Calculated properties

Formula & Symmetry & experiment & Theory & Result \\
\hline
MnPd5Zn2 & I4/mmm & - & r2SCAN & largest spin moment within a sphere 4.27 μB \\
Li3CrPu3S8 & R-3m & - & r2SCAN & largest spin moment within a sphere 4.61 μB \\
Mg2CoNi2Zn5 & P4/mbm & - & r2SCAN & largest spin moment within a sphere 1.74 μB; best other order less best altermagnet -12 meV per magnetic atom \\
Hf₂VAl₃ & #166 & - & r2SCAN & largest spin moment within a sphere 1.91 μB \\
SrLa3Cu4O10 & Pm & - & r2SCAN & largest spin moment within a sphere 0.43 μB \\
HfTi2AgN & P4/mmm & - & r2SCAN & largest spin moment within a sphere 0.33 μB \\
Ba3InN & C2/m & - & r²SCAN+rVV10 & largest spin moment within a sphere 0.54 μB \\
BiNiIO₆ & #163 & - & r2SCAN & largest spin moment within a sphere 1.64 μB \\
TlNpF5 & Immm & - & r²SCAN+U & largest spin moment within a sphere 2.53 μB \\
MnFeB & P-1 & - & r2SCAN & largest spin moment within a sphere 2.55 μB \\
CsMnAs & #129 & ordered moment = 4.07 μB (powder, for Mn, 10 K, neutron diffraction) & r²SCAN+rVV10 & largest spin moment within a sphere 4.08 μB \\
FrYMnTe₃ & #63 & - & r²SCAN+rVV10 & largest spin moment within a sphere 4.27 μB \\
Sr4CaYCu4Ga2O14 & C2 & - & r2SCAN & largest spin moment within a sphere 0.28 μB; mean spin splitting in the top 1 eV of filled states 0.004 eV; mean spin splitting in the bottom 1 eV of empty states 0.00 eV; best other order less best altermagnet 0.0 meV per magnetic atom \\
CsPdAlF₆ & #62 & - & r2SCAN & largest spin moment within a sphere 1.41 μB; mean spin splitting in the top 1 eV of filled states 0.003 eV; mean spin splitting in the bottom 1 eV of empty states 0.003 eV; best other order less best altermagnet 0.2 meV per magnetic atom \\
K₂LaPuO₄ & #10 & - & r²SCAN+U & largest spin moment within a sphere 4.43 μB \\
Ca2Cr2N3 & C2/m & - & r2SCAN & largest spin moment within a sphere 1.87 μB \\
Sc₂FePtC & #123 & - & r2SCAN & largest spin moment within a sphere 1.90 μB \\
pyroxene NaGe₂VO₆ & - & - & r²SCAN+U & largest spin moment within a sphere 1.52 μB \\
Fe₄TeSe₃ & #38 & - & r²SCAN+rVV10 & largest spin moment within a sphere 3.05 μB \\
UOs3B2 & P6/mmm & - & r2SCAN & largest spin moment within a sphere 1.49 μB \\
La₂FeIr₄P₃ & #115 & - & r2SCAN & largest spin moment within a sphere 2.82 μB \\
tetragonal CoSe & P4/nmm & - & r²SCAN+rVV10 & largest spin moment within a sphere 1.59 μB \\
MgCo₃MnO₈ & #5 & - & r²SCAN+U & largest spin moment within a sphere 2.63 μB \\
Li₂AgP₂O₇ & #15 & - & r2SCAN & largest spin moment within a sphere 0.49 μB; mean spin splitting in the top 1 eV of filled states 0.013 eV; mean spin splitting in the bottom 1 eV of empty states 0.012 eV; best other order less best altermagnet -0.2 meV per magnetic atom \\